shandite-type Ni3In2S2 by r2SCAN → ρa(300 K) 21 μΩ·cm, ρc(300 K) 47 μΩ·cm
HgInCl [I4/mmm] by r2SCAN+rVV10 → ε2 at 0.5 eV excluding the intraband (Drude) term 0.95, ε2 at 0.75 eV excluding the intraband (Drude) term 0.29, ε2 at 1 eV excluding the intraband (Drude) term 0.13, ε2 at 1.25 eV excluding the intraband (Drude) term 0.13, ε2 at 1.5 eV excluding the intraband (Drude) term 0.76, ε2 at 2 eV excluding the intraband (Drude) term 5.5
Bi2(SO4)3 [C2/c] by r2SCAN + SOC → valence-band spin-splitting energy 0.00 meV, valence-band spin-splitting strength αv 0.00 eV Å, SOC-induced conduction-band spin splitting 0.00 meV, conduction-band spin-splitting coefficient α 0.00 eV Å
C3H6N7NaO2 [C2/c] by r2SCAN+rVV10 → effective electron mass at 4° to the c direction 9.1 mₑ, electron effective mass along b 12 mₑ, electron mass in a direction 4° away from the perpendicular to the b–c plane 14 mₑ
BiCuGe2S6 [C2/c] by r2SCAN shifted to the HSE06 gap + SOC → n(0) 2.94, ε∞ 8.62, refractive index at 589 nm 3.45, Δn(λ → ∞) 0.126, optical birefringence at 589 nm 0.284, direct-transition absorption onset at α = 1 × 10⁴ cm⁻¹ 1.65 eV
Nd2MoO4(SeO3)2 [P-1] by r2SCAN → electron mass 14° off the a-axis 4.1 mₑ, electron effective mass at 14° from the normal to the ac plane 8.4 mₑ
CaY5N6 [C2/m] by r2SCAN → nearest-neighbour Y–N distance 2.38 Å, nearest-neighbour Ca–N distance 2.52 Å
K3Co2F7 [C2] by r2SCAN+U and HSE06 → wavenumber of the highest-lying longitudinal polar phonon 515 cm⁻¹
C2H7FeO8P [P21/c] by r2SCAN+U+rVV10 shifted to the HSE06 gap → direct-transition absorption onset at α = 1 × 10⁴ cm⁻¹ 5.66 eV, computed energy difference ΔE (absorption onset minus band gap) 1.59 eV, direct-transition absorption onset at α = 10 × 10⁴ cm⁻¹ 6.68 eV, α at 589 nm (direct transitions only) 0.00 per μm, ideal solar cell efficiency for a 0.5 μm thick absorber with direct absorption only 0.0 %
strontianite (SrCO3) [Pnma], temp. 300 K by r2SCAN → cubic anharmonic force as a percentage of the harmonic force at classical thermal displacements 13
benitoite-type BaTiSi3O9 by revPBE → compression modulus 101 GPa [experiment: bulk modulus = 117.9 GPa (benitoite, low-pressure hexagonal, single crystal, single-crystal X-ray diffraction compression)]
CsGdO2 [R-3m] by r2SCAN → average QTAIM charge of Cs 0.79 e, average QTAIM charge of Gd 2.09 e, average QTAIM charge of O -1.44 e